When Pm-3m RbAu(100) on F-43m GaAs(100), fit 2 is calculated with r²SCAN+rVV10, the shortest nearest-neighbor distance across the interface is 2.56 angstrom and the interface dipole is -1.11 eV.

We ran r²SCAN on LaZn3P3 (P63/m) and found that its occupied P 3p band center relative to the valence band maximum is -2.75 eV.

When Y2MgRhO6 (R3, rhombohedral) is calculated with r²SCAN, the spontaneous electric polarisation (Ps) is 53.4 μC/cm2, the barrier height for polarisation switching, upper bound is 20.7 meV atom⁻¹, the upper bound on the polar well depth is 1.3 meV atom⁻¹, the upper limit of the intrinsic coercive field is 22.1 MV/cm and the total-energy difference E(nonpolar reference) − E(polar) is 1.3 meV atom⁻¹.

We ran r²SCAN+SOC on BaPt2In(10-10) (P63/mmc, hexagonal) (4.0 Å thick film) (remark: doubtful: it includes the strain energy of another functional's geometry) and found that its surface energy is 1.09 J m-2.

We ran r²SCAN on Ti2OsPtSb2 (I-42d, tetragonal) and found that its DOS effective mass md* of the conduction band is 1.6 m_0, its effective density of states in the conduction band at 300 K is 5.3e+19 cm⁻³, its energy offset of the second conduction band from the first is 0.00 eV, its hole effective mass mh* is 1.1 m_0, its effective hole mass for density of states calculations is 3.9 m_0 and its effective density of states for holes at T = 300 K is 1.9e+20 cm⁻³.

We ran r²SCAN on YRhAg (P63/mmc, hexagonal) and found that its electric field gradient Vzz at Y is 1.80 ×10²¹ V/m², its Y quadrupolar asymmetry parameter ηQ is 0.00, its electric field gradient Vzz at Rh is 6.64 ×10²¹ V/m², its Rh quadrupolar asymmetry parameter ηQ is 0.00, its electric field gradient Vzz at Ag is -2.19 ×10²¹ V/m² and its Ag quadrupolar asymmetry parameter ηQ is 0.00.

We ran vdW-DF-C09 on Cd4Bi2O (I4/mmm, tetragonal) and found that its mean atomic volume is 22.8 Å3/atom.

We ran r²SCAN on AgScS2 (C2/m) and found that its effective mass of electrons is 0.72 m_0.

We ran r²SCAN on Hf2Co4P3 (P-62m, hexagonal) and found that its total ms (with SOC) is 0.52 μB per formula unit.

Measurements on ScPdSi (Pnma) find a band gap of 0 eV (a metal, no gap). When ScPdSi (Pnma, orthorhombic) is calculated with r²SCAN, the theoretical band-gap energy is 0.00 eV.

We ran r²SCAN shifted to the HSE06 gap on Tl2Ca2PuO6 (C2/m, monoclinic) and found that its theoretical onset energy in excess of the band gap Eg is 0.88 eV, its photon energy at which the direct absorption coefficient reaches 10 μm⁻¹ is 4.05 eV, its direct-transition absorption coefficient α(589 nm) is 0.00 per μm and its ideal PCE at 0.5 μm absorber thickness (direct transitions only) is 4.7 %.

When FeNiAl2 (P4/mmm, tetragonal) is calculated with r²SCAN, the mean atomic volume is 11.6 Å3/atom.

When LaZrGe (P4/nmm) is calculated with OFR2, the near-Fermi-level density of states (DOS, window half-width ≈ 0.2 eV) is 1.358 states/eV per atom.

We ran r²SCAN+rVV10 on C13H14FNO2S2Si (P-1, triclinic) and found that its nearest-neighbour bond length d(Si–C) is 1.85 angstrom.

When GeB4O7 (Pmn21, orthorhombic) is calculated with r²SCAN, the static εr is 10.6.

When Ag5BiS4 (Pmmn, orthorhombic) is calculated with r²SCAN, the E(VB) − E(VB−1) is 0.29 eV.